r2SCAN predicts that orthorhombic ScZr2N2 (Immm, #71) has a rigidity modulus of 98.7 GPa, a Young's modulus E of 246 GPa, a Poisson's ratio σ of 0.25, a theoretical density of 5.84 g cm⁻³, a B of 160 GPa and a universal anisotropy of 0.66. r²SCAN+rVV10 predicts that triclinic C20H34N2NiO4P2S4 (P-1, #2) has an abs(CQ) for Ni of 14.0 MHz, a highest Ni NQR frequency of 7.14 MHz, an electric field gradient (EFG) Vzz at phosphorus nuclei of -3.36 ×10²¹ V/m² and a phosphorus electric field gradient (EFG) asymmetry parameter of 0.40. r2SCAN predicts that rhombohedral Ba2Pd6CuP (R-3m, #166) has a N(EF) of 0.16 per eV per atom. r2SCAN gives tetragonal Ba3SrTi4O12 (I4mm, #107) a Ps of 37.0 μC/cm2, an upper bound on the polarization switching barrier of 4.0 meV/atom, an upper bound to the double-well depth of the polar distortion of 4.0 meV/atom, an ideal polarisation reversal field (upper limit) of 2.1 MV/cm and an E_nonpolar − E_polar of 4.0 meV/atom. r2SCAN gives orthorhombic Fe6CoPt5 (Immm, #71) an on-site magnetic moment m_Co of 1.93 μB. r2SCAN predicts that rhombohedral KLi6TaO6 (R-3m, #166) (600 K) has a cubic anharmonic force as a percentage of the harmonic force at classical thermal displacements of 29, a four-phonon percentage of the total scattering rate of heat-carrying phonons of 17 and a Wigner coherence term as a percentage of total κL of 21. r²SCAN+rVV10 gives monoclinic InTaI6 (C2/m, #12) a volume-specific absorption cross-section σ_abs/V of a small sphere in H₂O (400–700 nm) of 15 μm²/μm³ and a volume-specific absorption cross-section σ_abs/V of a small sphere in H₂O (700–1350 nm) of 8.6 μm²/μm³. BLYP predicts that monoclinic PbCu2O2 (C2/c, #15) has a formation energy of -0.8 eV per atom. r2SCAN gives orthorhombic Zr2NbCo2 (Immm, #71) (biaxial ε∥ = +1.2%, (001) plane) a lowest zone-centre optic mode frequency (negative when imaginary) of 125.0 cm^-1. r2SCAN predicts that triclinic MoAs2Se(103) (P-1, #2) has a surface energy σ of 0.6 J/m2. r²SCAN+rVV10 gives AuSn3Se2 (I4/mmm) a ⟨V_Bader⟩(Au) of 27.1 Å^3, a ⟨V_Bader⟩(Sn) of 21.9 Å^3 and a ⟨V_Bader⟩(Se) of 27.8 Å^3. r2SCAN gives tetragonal BaMg2RhZn (P4/mmm, #123) a mean atoms-in-molecules (AIM) charge on Ba of 1.11 e, a mean atoms-in-molecules (AIM) charge on Mg of 1.19 e, a mean atoms-in-molecules (AIM) charge on Rh of -3.25 e and a mean atoms-in-molecules (AIM) charge on Zn of -0.24 e. r²SCAN+rVV10 gives Sb(N3)3 (R-3) a net magnetic moment μ of 0.0 μB per atom. r2SCAN predicts that Ca2Pt3CuSn4 (P-4m2) has a N(EF) including spin-orbit coupling of 0.40 per eV per atom. r²SCAN+rVV10 shifted to the HSE06 gap predicts that orthorhombic NaCaPaS4 (Imma, #74) has an optical absorption edge at 1 μm⁻¹ (direct transitions only) of 3.10 eV, a computed absorption onset relative to the band gap of 0.23 eV, an optical absorption edge at 10 μm⁻¹ (direct transitions only) of 3.41 eV, an α_dir(589 nm) of 0.00 per μm and an ideal solar cell efficiency for a 0.5 μm thick absorber with direct absorption only of 3.4 %. r2SCAN gives rhombohedral Ca3Pt2 (R-3, #148) (elements: metals) (remark: another defect is cheaper) a lowest E_f (antisite pair) of 2.63 eV. r²SCAN+rVV10 gives monoclinic Rb2LiUTe4 (P2/m, #10) an energy above the convex hull of 90 meV/atom, a cohesive energy Ec of 3.48 eV per atom, a theoretical density of 5.34 g cm⁻³ and an E_form (SOC) of -1.082 eV per atom. r²SCAN+rVV10 predicts that Pca21 HfO2(110) on Cmcm MgTi2O5(001), fit 3 has an interfacial work of separation of 2.23 J/m2, a shortest distance across the interface of 1.82 Å and an interface dipole barrier of -0.961 eV. r2SCAN gives orthorhombic Sr6PtAu5 (Cmmm, #65) an elastic stiffness constant C11 of 73.1 GPa, an elastic stiffness constant C12 of 33.6 GPa, an elastic stiffness constant C13 of 32.0 GPa, an elastic stiffness constant C22 of 73.2 GPa, an elastic stiffness constant C23 of 32.1 GPa and an elastic stiffness constant C33 of 73.6 GPa. HSE06 predicts that the (100) surface of marcasite FeTe2 (Pnnm) (ending in Te over Fe, from the bulk band edges) has a surface ionisation energy of 5.2 eV. r²SCAN+rVV10 gives orthorhombic KGaCl4 (Pnna, #52) (300 K) a lattice thermal conductivity κL of 0.50 W/(m·K), a κL (isotopically pure) of 0.50 W/(m·K), a κ_lat (grain size 100 nm) of 0.47 W/(m·K), a lattice contribution to the thermal diffusivity of 0.36 mm²/s, a CV of 1.39 MJ/(m³ K) and a heat-capacity-weighted anharmonic phonon linewidth as a percentage of frequency of 7.6. r²SCAN+U+rVV10 predicts that monoclinic K2VBr6 (C2/m, #12) has an average vanadium spin moment with its induced spin polarisation included of 1 μB. r2SCAN predicts that tetragonal LaCu2InSn (P4/nmm, #129) has an electric field gradient (EFG) Vzz at lanthanum nuclei of 5.43 ×10²¹ V/m², a lanthanum electric field gradient (EFG) asymmetry parameter of 0.00, an abs(CQ) for La of 27.0 MHz, a highest La NQR frequency of 5.80 MHz, an electric field gradient (EFG) Vzz at indium nuclei of -8.30 ×10²¹ V/m² and an indium electric field gradient (EFG) asymmetry parameter of 0.00. r²SCAN + spin-orbit coupling gives rhombohedral SrSnB2S6 (R-3, #148) a hole-band spin splitting of 0.00 meV, a valence-band spin-splitting constant of 0.00 eV Å, a conduction-band spin splitting of 0.00 meV and a linear spin-splitting coefficient of the conduction band of 0.00 eV Å. PBEsol gives rhombohedral ZrTiPd2Si2 (R3m, #160) (remark: doubtful) an εs of 24. r2SCAN gives cubic LiBa4Np3O12 (Im-3m, #229) an energy above the convex hull of 22 meV/atom, a cohesive energy Ec of 6.07 eV per atom, a theoretical density of 7.43 g cm⁻³ and an E_form (SOC) of -3.246 eV per atom. r2SCAN predicts that MoPtSi (Pnma) has an imaginary dielectric function ε2 (interband only) at 3 eV of 15 and an imaginary dielectric function ε2 (interband only) at 5 eV of 12. r²SCAN+rVV10 predicts that InAs has a largest principal value of the r2SCAN BTE lattice thermal conductivity tensor at 300 K of 26.81 W/(m·K). r2SCAN predicts that a substitutional manganese impurity at the lithium site (Mn_Li) in orthorhombic KLi2As (Pmmn, #59) (sublattice concentration 1/32) has a lattice constant a of 4.442 Å, a cell parameter along the b axis of 6.642 Å, a cell parameter along the c axis of 6.357 Å, an avg. dopant–NN distance (6 neighbors) of 2.627 Å and a change in cell volume per atom of 0.785 %. r2SCAN gives monoclinic Ba(SCN)Cl (P2_1/m, #11) a mean atomic volume of 24 Å^3/atom. In the lab, Ba(SCN)Cl (P21/m) shows a volume of 23.32 Å³/atom (diffraction). r2SCAN gives HfCuGeAs (P4/nmm) a rigidity modulus of 74.8 GPa, a Young's modulus E of 188 GPa, a Poisson's ratio σ of 0.26, a theoretical density of 9.89 g cm⁻³, a B of 129 GPa and a universal anisotropy of 0.19. r2SCAN predicts that tetragonal GdScSi (I4/mmm, #139) has a pressure derivative of the highest mode frequency of 5.3 cm-1/GPa, a Grüneisen constant of the highest-frequency vibration of 1.42, a lowest mode Grüneisen constant from 50 cm-1 upwards of 0.8 and a modulus of volume elasticity of 75 GPa.